We ran r2SCAN+D4 on SbOF (space group P21/c) and found that its mean atomic volume is 16.1 Å^3/atom. Measurements on SbOF (Pnma) find a volume of 16.62 Å³/atom (diffraction). When tetragonal MgScIrPt (space group P4mm, no. 99) is calculated with PBEsol, the density of states within about 0.4 eV of the Fermi energy is 0.258 states/eV per atom. We ran r2SCAN on Ag6SbO6 (space group P-31c) and found that its μ_O is 0.09 μ_B. We ran r2SCAN with the coupling to phonons on eta-phase (Nb3Ni2Si) and found that its r2SCAN electronic specific heat coefficient γ, including any spin-orbit correction is 18.53 mJ/(mol K²). We ran r2SCAN+U on rhombohedral Sr3ScCrO6 (space group R-3c, no. 167) (temperature: 300 K) and found that its cubic force at classical thermal amplitudes (% of harmonic) is 13, its percent of heat-carrying phonon scattering due to four-phonon processes is 6 and its percentage of lattice thermal conductivity from wave-like tunnelling is 11. We ran r2SCAN on monoclinic BaLa2BeS5 (space group P21/c, no. 14) and found that its formation enthalpy is -2.26 eV atom⁻¹. We ran r2SCAN on orthorhombic Sc3Pd4Si4 (space group Immm, no. 71) and found that its principal EFG component V_zz at the Pd site is -5.03 ×10²¹ V/m², its EFG asymmetry (Pd) is 0.03, its magnitude of the Pd quadrupole coupling constant is 80.3 MHz and its highest Pd NQR frequency is 24.1 MHz. We ran r2SCAN + SOC on tetragonal ordered TiFeRhIn0.5Al0.5 (space group P-4m2, no. 115) and found that its Fe orbital moment for magnetization along the a axis is 0.047 μ_B and its Rh orbital moment for magnetization along the a axis is 0.004 μ_B. We ran r2SCAN+rVV10 shifted to the HSE06 gap on monoclinic LiPuI3 (space group P21/m, no. 11) and found that its computed absorption onset energy minus bandgap is 0.00 eV, its absorption threshold for vertical transitions at α = 10 μm⁻¹ is 0.53 eV, its optical absorption coefficient for vertical transitions at a wavelength of 589 nm is 5.9 per μm and its ideal PCE at 0.5 μm absorber thickness (direct transitions only) is 13.3 %. When orthorhombic CuScSnSeS2 (space group Cmcm, no. 63) is calculated with r2SCAN, the mean Bader effective charge Q_B of Cu is 0.37 e, the mean Bader effective charge Q_B of Sc is 1.82 e, the mean Bader effective charge Q_B of Sn is 1.11 e, the mean Bader effective charge Q_B of Se is -1.03 e and the mean Bader effective charge Q_B of S is -1.14 e. We ran r2SCAN+rVV10 on cubic MgAl3O (space group Pm-3m, no. 221) and found that its mean atomic volume is 15.5 Å^3/atom. When tetragonal ordered Rb0.5Na0.5AlSi (space group P4mm, no. 99) is calculated with r2SCAN, the mean Bader effective charge Q_B of Rb is 0.70 e, the mean Bader effective charge Q_B of Na is 0.81 e, the mean Bader effective charge Q_B of Al is 1.72 e and the mean Bader effective charge Q_B of Si is -2.48 e. We ran r2SCAN+U on trigonal Tl3NiMn2Cl9 (space group P-3m1, no. 164) and found that its formation enthalpy is -1.34 eV atom⁻¹. We ran r2SCAN on cubic FeCo2Ga (space group Fm-3m, no. 225) (pressure: 6 GPa) and found that its Debye temperature from elastic wave velocities is 533.3 K. When tetragonal TaRhGa2 (space group P4/mmm, no. 123) is calculated with r2SCAN, the unscreened plasma frequency is 4.99 eV, the r.m.s. Fermi speed is 6.54 ×10⁵ m/s, the ρ_0λ product is 14.1 ×10⁻¹⁶ Ω m², the ħω_p,min is 4.98 eV, the largest principal value of ω_p is 5.00 eV and the resistivity–mean free path product along the best axis is 14.0 ×10⁻¹⁶ Ω m². When a (110)-oriented surface of tetragonal IrCoGa2 (space group P4/mmm, no. 123) (film thickness 8.3 Å) is calculated with LDA, the electron work function is 5.12 eV. When cubic BAs (space group F-43m, no. 216) (shear strain of +5.4% between the [110] and [001] directions) is calculated with LDA, the energy relative to the unstrained structure is 18.92 meV per atom and the stress in shear is 8.441 GPa. We ran r2SCAN+U on orthorhombic VO (space group Cmcm, no. 63) and found that its largest site-resolved magnetic moment is 2.15 μ_B, its magnetization is 0.00 T and its FM stabilisation energy against the most favourable competing order is -423 meV per magnetic atom. When a Li_Hg center in monoclinic Cu2HgIn2S5 (space group Cm, no. 8) (growth conditions giving the lowest defect formation energy) is calculated with r2SCAN with HSE06 band edges, the E_f(q = 0, E_F = E_VBM) is 0.18 eV and the E_f(q = -1, E_F = E_VBM) is 0.60 eV. When the (Li_Ga–Li_Ga) defect complex in β-Ga2O3 (space group C2/m, no. 12) is calculated with HSE06 (remark: the host may rearrange around Li_Ga–Li_Ga(+2)), the E_bind (Fermi level at the host's own trapped hole's level, energy cost of separating the pair) is 1.78 eV. We ran r2SCAN+U on spinel CdMn2O4 (temperature: 300 K) and found that its cubic force at classical thermal amplitudes (% of harmonic) is 17, its percent of heat-carrying phonon scattering due to four-phonon processes is 6 and its percentage of lattice thermal conductivity from wave-like tunnelling is 6. We ran r2SCAN on tetragonal La2Ir4PdGe3 (space group P-4m2, no. 115) and found that its principal EFG component V_zz at the La site is 4.52 ×10²¹ V/m², its magnitude of the La quadrupole coupling constant is 22.5 MHz, its highest La NQR frequency is 4.81 MHz, its principal EFG component V_zz at the Pd site is -3.11 ×10²¹ V/m² and its EFG asymmetry (Pd) is 0.00. When tetragonal CsRbPdGe2 (space group P42/mcm, no. 132) is calculated with r2SCAN+rVV10, the mean atomic volume is 35.4 Å^3/atom. We ran r2SCAN on tetragonal ordered SrIr2Sn0.5Ge1.5 (space group P-4m2, no. 115) and found that its colour parameter L* is 77, its redness (a*) is 2, its CIELAB yellow-blue coordinate b* is 2 and its C* value in CIELAB color space is 3.